Computed values

r2SCAN run on K2PbCl6 [P-3m1] finished: cell volume per atom = 29.2 A^3/atom
r2SCAN+rVV10 run on GeAs4Te7 [P-3m1] finished: cell volume per atom = 27.8 A^3/atom
r2SCAN+rVV10 run on ZnPdGa2Te5 [P1] finished: cell volume per atom = 28.3 A^3/atom
r2SCAN run on Sc4CoPd2Zn [R-3m] finished: cell volume per atom = 17.3 A^3/atom
r2SCAN run on TaMn7Ni8Sb8 [F-43m] finished: cell volume per atom = 17.2 A^3/atom
PET-OMat-S (machine-learned potential) run on keatite (SiO2) [P43212] finished: cell volume per atom = 14.5 A^3/atom [measured: volume = 13.34 Å³/atom (diffraction)]
PBEsol run on ordered In0.5Al0.5Bi [R3m] finished: cell volume per atom = 34.9 A^3/atom
LAK run on ordered SrS0.5Te0.5 [R-3m] finished: cell volume per atom = 33.2 A^3/atom